We ran r2SCAN meta-GGA on TiMoN in I4_1md (on the lattice of WMoN) and found that its ρλ along the c-axis is 15.68 10⁻¹⁶ Ω m². We ran DFT (PBEsol) on Cs2PtC2 in P-3m1 (+4.5% uniaxial strain along [0001]) (remark: doubtful) and found that its harmonic mean of the directional hole effective masses is 0.514 m0. We ran DFT (PBEsol) on TiTaW2 in Cmm2 and found that its V/N is 16.2 Å³ per atom. We ran optB88-vdW on a nanosheet of WVS4 in Pmmn (1 layer) and found that its cleavage energy Ecl is 0.52 J/m². When CdIn2Se4 in I-42m is calculated with r2SCAN+rVV10, the m*_DOS,e is 0.14 m0, the smallest principal value of the conduction-band effective mass tensor is 0.14 m0, the maximum directional electron effective mass is 0.16 m0, the interband spacing to the next-higher band at the electron band edge is 1.80 eV, the hole density-of-states effective mass is 1.67 m0 and the hole effective mass in the lightest direction is 0.58 m0. Measurements on CdIn2Se4 (α, P-42m) find an electron mass of 0.15 m_e (300 K, thermoelectric power). We ran r2SCAN meta-GGA on MgZr2H6 in R-3m and found that its density is 4.36 g/cm^3, its decomposition energy ΔEd (compound minus competing phases) is -17 meV/atom, its cohesive energy (E_coh) is 3.54 eV atom⁻¹ and its electronic DOS g(EF) is 0.12 per eV per atom. When BeTe in F-43m is calculated with AM05, the me* is 0.35 m0. When B2 HfRh is calculated with r2SCAN meta-GGA, the V/N is 17.1 Å³ per atom. Experimentally, it has a volume of 16.80 Å³/atom (diffraction). We ran DFT (PBEsol) on C15 HfZn2 in Fd-3m (+0.8% biaxial strain in the (001) plane) and found that its DOS within ~0.2 eV of EF is 1.127 states/eV per atom, its Drude plasma energy ħω_p averaged over directions is 3.920 eV, its basal-plane Drude plasma energy ħω_p is 4.008 eV, its Drude plasma frequency for light polarized along c is 3.740 eV, its (ρλ)_avg over directions is 9.347 10⁻¹⁶ Ω m² and its (ρλ)_ab is 8.713 10⁻¹⁶ Ω m². When WReAl in P4/nmm is calculated with r2SCAN, Reuss's bound at 300 K, the r2SCAN Reuss-averaged bulk modulus at 300 K is 254.4 GPa. When ZrSc3Ru4 in Im-3m is calculated with DFT (PBEsol), the longitudinal sound velocity vl (polycrystalline) is 5.744 km/s, the transverse acoustic velocity vT in polycrystalline form is 3.016 km/s and the Debye temperature (elastic) is 397.9 K. When GaP doped to 10^18.95 cm⁻³ with beryllium and grown at 1000 °C in 10^0 bar of hydrogen with the anion chemical potential a fraction 0.45 of the way from the anion-poor to the anion-rich limit is calculated with our DFT code (r2SCAN) (remark: in holes, at the solubility limit), the base-10 logarithm of the doping limit per cm³ is 20.29. We ran r2SCAN meta-GGA on Hf3Fe4Ge4 in Immm and found that its site magnetic moment (max.) is 2.39 Bohr magnetons, its saturation magnetic polarisation Js is 0.00 T, its absolute DOS spin polarization at EF is 0.0 % and its FM stabilisation energy against the most favourable competing order is -32 meV per magnetic atom. We ran VASP (PBEsol with hybrid band edges) on MoS2 with 30% WS2, doped with 10^20.7 cm⁻³ Nb, grown at 1100 °C with anion share 0.75 and 10^−4 bar of hydrogen, annealed at 675 °C (remark: hydrogen from H2 or its compound with the anion, whichever gives it the lower chemical potential; an upper limit) and found that its log₁₀(compensating charge density/cm⁻³) is 12. When Cd(NO3)Br in Pc is calculated with r2SCAN+rVV10, the net magnetic moment μ is 0.00 μ_B/atom. When elpasolite Cs2KCoF6 is calculated with r2SCAN meta-GGA, the density is 4.54 g/cm^3, the decomposition energy ΔEd (compound minus competing phases) is -41 meV/atom and the cohesive energy (E_coh) is 4.01 eV atom⁻¹. We ran r2SCAN meta-GGA on TiAu in P4/nmm (on the lattice of TiCu) and found that its basal-plane resistivity due to electron-phonon scattering at 300 K is 7.390 μΩ-cm, its c-axis resistivity due to electron-phonon scattering at 300 K is 19.69 μΩ-cm, its electron-phonon interaction constant lambda is 0.197 and its electron mean free path at 300 K is 13.74 nm. We ran r2SCAN meta-GGA on Li2CoF4 in P-1 and found that its density is 3.60 g/cm^3, its decomposition energy ΔEd (compound minus competing phases) is 33 meV/atom and its cohesive energy (E_coh) is 4.37 eV atom⁻¹. We ran DFT (PBEsol) on MgCdZnO3 in Cm (remark: doubtful) and found that its static k value is 9.5. We ran r2SCAN+rVV10 on ScMoO4 in P-1 and found that its static k value is 27.2. We ran r2SCAN meta-GGA on B1 HfN (+3% uniaxial strain along [001], other dimensions held) and found that its DOS within ~0.2 eV of EF is 0.309 states/eV per atom, its mean Fermi velocity ⟨vF⟩ is 10.66 10⁵ m/s, its Drude plasma energy ħω_p averaged over directions is 9.120 eV, its basal-plane Drude plasma energy ħω_p is 9.232 eV, its Drude plasma frequency for light polarized along c is 8.892 eV and its (ρλ)_avg over directions is 6.741 10⁻¹⁶ Ω m². When HfN (Fm-3m) is measured, the plasma energy is 7.3 eV (film, 295 K, Drude-Lorentz fit to published optical spectra) and the plasma energy is 8.09 eV (film, 295 K, Drude-Lorentz fit to published optical spectra). We ran GLLB-SC on K2PtC2 in P-3m1 (-1% biaxial strain in the (0001) plane) (remark: doubtful: the differences between the cells may be largely numerical noise or rounding) and found that its harmonic mean of the directional hole effective masses is 0.580 m0. We ran r2SCAN+rVV10 on CdZnGeSe4 in I-4 and found that its net magnetic moment μ is 0.00 μ_B/atom. When Rb3CuC4 in C2/m is calculated with HSE06 hybrid DFT, the calculated min. direct gap is 3.57 eV and the density is 2.60 g/cm^3. When LuAl(HF2)3F3 in R3 is calculated with r2SCAN meta-GGA, the heat of formation is -3.02 eV atom⁻¹. We ran r2SCAN meta-GGA on ThZrF8 in P-4 and found that its calculated bandgap is 6.49 eV. We ran DFT (PBE) on TmIr2PtB in P4/mmm and found that its shear modulus μ is 79 GPa and its modulus of elasticity in tension is 211 GPa. When Lu3SbO7 in Cmcm is calculated with r2SCANh, the calculated min. direct gap is 4.79 eV, the density is 9.12 g/cm^3 and the decomposition energy ΔEd (compound minus competing phases) is -30 meV/atom. When 1T-HfSe2 (+1.5% biaxial strain in the (0001) plane) is calculated with PET-OMat-S+D3(BJ) (machine-learned potential), the strain energy is 4.816 meV/atom and the average in-plane stress (tensile positive) is 2.047 GPa. When LiBeN in Pnma is calculated with r2SCAN meta-GGA, the V/N is 8.7 Å³ per atom. Measurements on LiBeN (P21/c) find a volume of 8.58 Å³/atom (diffraction). When LiLuC in P4/nmm is calculated with r2SCAN meta-GGA, the heat of formation is -0.14 eV atom⁻¹. When Ca3La3(BO3)5 in P6_3mc is calculated with at 0 K, r2SCAN, the max. clamped EO coefficient rij is 0.35 pm/V, the maximum clamped electro-optic figure of merit n³r is 2.3 pm/V and the largest clamped electro-optic figure of merit n³r/ε with ε along the field is 0.17 pm/V.